DFT results

- orthorhombic CsCaCrF<sub>6</sub> (Imma, No. 74): HSE06 hybrid DFT maximum magnitude of the atomic-sphere moment μ(Cr) 2.42 μB
- trigonal Rb<sub>3</sub>NaCd<sub>2</sub>F<sub>9</sub> (P-3m1, No. 164): HSE06 hybrid DFT maximum magnitude of the atomic-sphere moment μ(Cd) 0.12 μB, maximum magnitude of the atomic-sphere moment μ(F) 0.11 μB
- Cs3AgF7 (P4/mbm): HSE06 hybrid DFT maximum magnitude of the atomic-sphere moment μ(Ag) 0.38 μB, maximum magnitude of the atomic-sphere moment μ(F) 0.16 μB
- rhombohedral FrBa<sub>2</sub>Co<sub>2</sub>F<sub>9</sub> (R3m, No. 160): HSE06 hybrid DFT maximum magnitude of the atomic-sphere moment μ(Co) 2.63 μB
- tetragonal InSnMoO<sub>6</sub> (P4<sub>2</sub>nm, No. 102): HSE06 hybrid DFT maximum magnitude of the atomic-sphere moment μ(Mo) 0.53 μB
- monoclinic manganese metavanadate (C2/c, No. 15): HSE06 hybrid DFT maximum magnitude of the atomic-sphere moment μ(Mn) 4.14 μB, maximum magnitude of the atomic-sphere moment μ(V) 0.11 μB
- AlCrO4 (Cmmm): HSE06 hybrid DFT maximum magnitude of the atomic-sphere moment μ(Cr) 1.07 μB
- triclinic C<sub>18</sub>H<sub>20</sub>CuN<sub>2</sub>O<sub>4</sub> (P-1, No. 2): HSE06 hybrid DFT maximum magnitude of the atomic-sphere moment μ(Cu) 0.71 μB
- orthorhombic Ac<sub>3</sub>GaSi<sub>3</sub> (Imm2, No. 44): HSE06 hybrid DFT maximum magnitude of the atomic-sphere moment μ(Ac) 0.13 μB
- orthorhombic Sr<sub>3</sub>VBr<sub>8</sub> (C222, No. 21): HSE06 hybrid DFT maximum magnitude of the atomic-sphere moment μ(V) 2.61 μB
- MnPuCl5 (C2/c): HSE06 hybrid DFT maximum magnitude of the atomic-sphere moment μ(Pu) 4.73 μB, maximum magnitude of the atomic-sphere moment μ(Mn) 4.36 μB
- rhombohedral Ca<sub>3</sub>NiMnO<sub>6</sub> (R-3c, No. 167): HSE06 hybrid DFT maximum magnitude of the atomic-sphere moment μ(Mn) 2.61 μB, maximum magnitude of the atomic-sphere moment μ(Ni) 1.68 μB; vs experiment: ordered moment = 2.2 μB (for Mn, neutron powder diffraction), ordered moment = 1.4 μB (for Ni, neutron powder diffraction)
- monoclinic NiCl<sub>2</sub>·6H<sub>2</sub>O (C2/m, No. 12): HSE06 hybrid DFT maximum magnitude of the atomic-sphere moment μ(Ni) 1.72 μB
- trigonal AcUHfO6 (P-31c): HSE06 hybrid DFT maximum magnitude of the atomic-sphere moment μ(U) 0.88 μB
- cubic Rb<sub>4</sub>KU<sub>3</sub>O<sub>12</sub> (Im-3m, No. 229): HSE06 hybrid DFT maximum magnitude of the atomic-sphere moment μ(O) 0.14 μB
- rhombohedral Li<sub>2</sub>Ni<sub>3</sub>SbO<sub>8</sub> (R-3, No. 148): HSE06 hybrid DFT maximum magnitude of the atomic-sphere moment μ(Ni) 0.89 μB
- monoclinic BaLaMnSnO<sub>6</sub> (Cm, No. 8): HSE06 hybrid DFT maximum magnitude of the atomic-sphere moment μ(Mn) 3.34 μB
- triclinic LiPdCl<sub>4</sub> (P-1, No. 2): HSE06 hybrid DFT maximum magnitude of the atomic-sphere moment μ(Pd) 0.57 μB, maximum magnitude of the atomic-sphere moment μ(Cl) 0.16 μB
- rhombohedral NaCo2TeO6 (R3): HSE06 hybrid DFT maximum magnitude of the atomic-sphere moment μ(Co) 2.60 μB
- monoclinic Rb<sub>3</sub>CuMn<sub>2</sub>Cl<sub>9</sub> (C2/m, No. 12): HSE06 hybrid DFT maximum magnitude of the atomic-sphere moment μ(Mn) 4.39 μB, maximum magnitude of the atomic-sphere moment μ(Cu) 0.62 μB
- SrYFe2O6 (Pmn21): HSE06 hybrid DFT maximum magnitude of the atomic-sphere moment μ(Fe) 3.75 μB, maximum magnitude of the atomic-sphere moment μ(O) 0.12 μB
- monoclinic AgCu(NH<sub>3</sub>)<sub>4</sub>(SCN)<sub>3</sub> (C2/m, No. 12): HSE06 hybrid DFT maximum magnitude of the atomic-sphere moment μ(Cu) 0.71 μB
- SrCaCo(PO4)2 (P-1): HSE06 hybrid DFT maximum magnitude of the atomic-sphere moment μ(Co) 2.59 μB
- FrMn2O4 (P-1): HSE06 hybrid DFT maximum magnitude of the atomic-sphere moment μ(Mn) 3.32 μB
- C4H18Cl2CuN10O2 (P-1): HSE06 hybrid DFT maximum magnitude of the atomic-sphere moment μ(Cu) 0.71 μB
- K2IrCl4F2 (I4/mmm): HSE06 hybrid DFT maximum magnitude of the atomic-sphere moment μ(Ir) 0.52 μB
- K2PdPtO4 (Amm2): HSE06 hybrid DFT maximum magnitude of the atomic-sphere moment μ(Pt) 0.57 μB, maximum magnitude of the atomic-sphere moment μ(O) 0.27 μB
- Mg14ZnNiO16 (P4/mmm): HSE06 hybrid DFT maximum magnitude of the atomic-sphere moment μ(Ni) 1.69 μB
- PbVOBr4 (C2): HSE06 hybrid DFT maximum magnitude of the atomic-sphere moment μ(V) 0.74 μB, maximum magnitude of the atomic-sphere moment μ(O) 0.12 μB
- hexagonal Mn<sub>3</sub>SbO<sub>8</sub> (P6<sub>3</sub>mc, No. 186): HSE06 hybrid DFT maximum magnitude of the atomic-sphere moment μ(Mn) 2.97 μB
- tetragonal Rb<sub>2</sub>WI<sub>6</sub> (I4/m, No. 87): HSE06 hybrid DFT maximum magnitude of the atomic-sphere moment μ(W) 1.51 μB
- orthorhombic potassium lead hexanitrocuprate(II) (Fmmm, No. 69): HSE06 hybrid DFT maximum magnitude of the atomic-sphere moment μ(Cu) 0.66 μB